First-principles data

DFT-PBEsol predicts that ideal beta-cristobalite GeO2 has a mean atomic volume of 21 Å³/atom. Experiment gives GeO2 (P42/mnm) a volume of 9.23 Å³/atom (diffraction).

r2SCAN+rVV10 gives amorphous B0.536N0.464:H (31 at.% H, ρ = 2.405 g/cm³) (remark: a learned potential made the glass; the glass is under strong stress; this method failed its lab check; its conductivities tend to be low) an AF thermal conductivity at 100 K of 0.430 W/(m·K), an AF thermal conductivity at 150 K of 0.752 W/(m·K), an AF thermal conductivity at 200 K of 1.05 W/(m·K), an AF thermal conductivity at 250 K of 1.30 W/(m·K), an AF thermal conductivity at 400 K of 1.82 W/(m·K) and an AF thermal conductivity at 500 K of 2.04 W/(m·K).

DFT (r2SCAN) predicts that HfTaSi (I4/mmm) has a size of the Ta NMR quadrupolar coupling C_Q of 532 MHz, a highest pure quadrupole resonance frequency of tantalum of 108 MHz, a Si-site V_zz of -0.92 ×10²¹ V/m² and a η of the EFG at Si of 0.00.

DFT-PBEsol predicts that a (100) film of Ru3CoAl4 (about 8 Å thick ({110} on the underlying cubic axes), with Cu for the outermost Al) (remark: doubtful) has a total magnetic moment per atom of 0.2 μB per atom.